Formula & Space group & System & Theory & Remark & Result & experimental value \\
\hline
USb₂ & P4/nmm & - & r2SCAN+rVV10 & - & formation energy from the elements -0.52 eV per atom & formation enthalpy = -41.5 kcal/mol, or -0.6 eV/atom (Cu2Sb type, 298 K) \\
γ-CuTi-type TiAg & - & - & EAM (force field) & - & mean atomic volume 17.7 A^3/atom & TiAg (P4/mmm): volume = 17.17 Å³/atom (diffraction) \\
Mn₂SbO₆ & Cm & - & r2SCAN+U & - & mean atomic volume 11.3 A^3/atom & - \\
Mg₂LaTe₃F & P6̄m2 & (0001) plane strained biaxially by +2.4%, remaining dimensions unchanged & DFT (PBEsol) & - & total (electronic + ionic) dielectric constant 23.1 & - \\
LiNbO₃ & Cm & - & HSE06 hybrid DFT & - & theoretical direct band gap 3.55 eV & LiNbO3 (R3c): smallest direct gap = 3.8 eV (single crystal, optical absorption) \\
MnMo₂O₇ & R3̄ & - & a learned potential, quasi-harmonic to first order, on a structure that the potential relaxed and DFT didn't & - & MLIP-predicted CLTE at room temperature, averaged over the three axes 16.5 10⁻⁶/K; mean Grüneisen constant at room temperature using a machine-learned force field 0.30; thermal pressure coefficient at room temperature from a machine-learning potential 0.48 MPa/K; axial thermal expansivity along a at room temperature using a machine-learned force field 28.5 10⁻⁶/K; linear thermal expansion coefficient along the b axis at room temperature from a machine-learned potential 28.5 10⁻⁶/K; axial thermal expansivity (1/c)(dc/dT) at room temperature from an ML potential -7.6 10⁻⁶/K & - \\
CaMnCl₆ & R3 & - & r2SCAN+U & - & formation energy from the elements -1.61 eV per atom & - \\
Rb₂C₂O₄ & Pbam & - & HSE06 hybrid DFT & - & total (electronic + ionic) dielectric constant 6.4 & - \\
Ga₂AlPAs₂ & I4̄m2 & - & PET-OMat-S (machine-learned potential) & without LO-TO splitting & maximum zone-center phonon frequency (no LO-TO splitting) 377 cm^-1 & - \\
ZnS₂O₇ & P2₁/c & - & r2SCAN meta-GGA & - & theoretical density 2.76 g/cm3; E_compound − E_competing phases 14 meV atom⁻¹; atomisation energy per atom 4.15 eV per atom & - \\
CoCrO(AsO₄) & C2/c & - & r2SCAN+U & - & magnetic moment 0.00 μB/atom & - \\
Sm3CSb & Pm-3m & - & r2SCAN meta-GGA & - & theoretical density 7.80 g/cm3; E_compound − E_competing phases 83 meV atom⁻¹; DOS at the Fermi level 0.54 per eV per atom & - \\
ScCuSn & F4̄3m & - & PET-MAD-S 1.6 (machine-learned potential) & - & G_Hill 52.61 GPa; VRH Young's modulus 130.9 GPa; stiffness matrix element C11 149.5 GPa; stiffness matrix element C12 53.04 GPa; stiffness matrix element C44 55.75 GPa; Poisson's ratio (Hill) 0.244 & - \\
hexagonal Ag2O & P-3m1 & - & rSCAN & - & DOS within ~0.2 eV of E_F 0.608 states/eV per atom; mean carrier speed at the Fermi energy 3.762 10⁵ m/s & - \\
Rb3SbBrCl5 & P1 & no spin & r2SCAN+rVV10 & - & theoretical band gap E_g 3.70 eV & - \\
K₂NiCr₉S₁₆ & P1̄ & - & r2SCAN meta-GGA & the magnetic order is undecided & energetic preference for ferromagnetism over the lowest-lying alternative ordering -13.1 meV per magnetic atom & - \\